Simulation summary

Formula & Space group & Functional & Result & expt. \\
\hline
BaSrAg5Al5 & Amm2 & r²SCAN & elastic stiffness constant C$_{11}$ 122 GPa; elastic stiffness constant C$_{12}$ 33.4 GPa; elastic stiffness constant C$_{13}$ 47.8 GPa; elastic stiffness constant C$_{22}$ 94.9 GPa; elastic stiffness constant C$_{23}$ 45.3 GPa; elastic stiffness constant C$_{33}$ 101 GPa & - \\
Sr$_3$Al$_2$N$_4$ & Pnna & r²SCAN & elastic stiffness constant C$_{11}$ 186 GPa; elastic stiffness constant C$_{12}$ 53.9 GPa; elastic stiffness constant C$_{13}$ 69.0 GPa; elastic stiffness constant C$_{22}$ 210 GPa; elastic stiffness constant C$_{23}$ 25.6 GPa; elastic stiffness constant C$_{33}$ 159 GPa & - \\
Ba$_8$Cr$_3$N$_8$ & C2/m & r²SCAN & elastic stiffness constant C$_{11}$ 73.9 GPa; elastic stiffness constant C$_{12}$ 38.0 GPa; elastic stiffness constant C$_{13}$ 21.4 GPa; elastic stiffness constant C$_{22}$ 101 GPa; elastic stiffness constant C$_{23}$ 39.2 GPa; elastic stiffness constant C$_{33}$ 77.6 GPa & - \\
Sr$_2$PtRuO$_6$ & C2/m & r²SCAN & elastic stiffness constant C$_{44}$ 94.5 GPa; elastic stiffness constant C$_{55}$ 32.1 GPa; elastic stiffness constant C$_{66}$ 20.4 GPa; elastic stiffness constant C$_{15}$ -0.3 GPa; elastic stiffness constant C$_{25}$ 2.2 GPa; elastic stiffness constant C$_{35}$ 34.5 GPa & - \\
Ni$_3$Cu$_4$Zn$_2$ & C2/m & r²SCAN & elastic stiffness constant C$_{44}$ 97.3 GPa; elastic stiffness constant C$_{55}$ 53.2 GPa; elastic stiffness constant C$_{66}$ 93.6 GPa; elastic stiffness constant C$_{15}$ 35.9 GPa; elastic stiffness constant C$_{25}$ -1.9 GPa; elastic stiffness constant C$_{35}$ -33.1 GPa & - \\
Y$_5$Al$_2$Sb$_2$ & Cmce & r2SCAN+rVV10 & elastic stiffness constant C$_{11}$ 124 GPa; elastic stiffness constant C$_{12}$ 37.4 GPa; elastic stiffness constant C$_{13}$ 35.4 GPa; elastic stiffness constant C$_{22}$ 129 GPa; elastic stiffness constant C$_{23}$ 34.2 GPa; elastic stiffness constant C$_{33}$ 127 GPa & - \\
MnInAlS$_4$ & I-4 & r²SCAN & elastic stiffness constant C$_{16}$ 3.1 GPa & - \\
SrMn$_2$P$_2$ & I4/mmm & r²SCAN & elastic stiffness constant C$_{11}$ 134 GPa; elastic stiffness constant C$_{12}$ 18.8 GPa; elastic stiffness constant C$_{13}$ 29.4 GPa; elastic stiffness constant C$_{33}$ 84.9 GPa; elastic stiffness constant C$_{44}$ 15.8 GPa; elastic stiffness constant C$_{66}$ 42.1 GPa & - \\
SrSb & P6$_3$/mmc & r2SCAN+rVV10 & elastic stiffness constant C$_{11}$ 63.3 GPa; elastic stiffness constant C$_{12}$ 32.8 GPa; elastic stiffness constant C$_{13}$ 17.5 GPa; elastic stiffness constant C$_{33}$ 75.0 GPa; elastic stiffness constant C$_{44}$ 25.2 GPa & - \\
YbAl$_3$ & Pm-3m & r²SCAN & elastic stiffness constant C$_{11}$ 160 GPa; elastic stiffness constant C$_{12}$ 34.3 GPa; elastic stiffness constant C$_{44}$ 78.1 GPa & C11 166 GPa (cubic AuCu3-type, single crystal, 300 K, inelastic x-ray scattering), C12 18 GPa (cubic AuCu3-type, single crystal, 300 K, inelastic x-ray scattering), C44 81 GPa (cubic AuCu3-type, single crystal, 300 K, inelastic x-ray scattering) \\
WMo3Se4S4 & P-6m2 & r2SCAN+rVV10 & elastic stiffness constant C$_{11}$ 214 GPa; elastic stiffness constant C$_{12}$ 51.5 GPa; elastic stiffness constant C$_{13}$ 10.8 GPa; elastic stiffness constant C$_{33}$ 49.0 GPa; elastic stiffness constant C$_{44}$ 15.8 GPa & - \\
La$_2$CrO$_2$Se$_2$ & P-1 & r²SCAN & elastic stiffness constant C$_{24}$ -0.9 GPa; elastic stiffness constant C$_{25}$ 4.6 GPa; elastic stiffness constant C$_{26}$ 10.5 GPa; elastic stiffness constant C$_{34}$ -3.6 GPa; elastic stiffness constant C$_{35}$ 1.6 GPa; elastic stiffness constant C$_{36}$ 0.3 GPa & - \\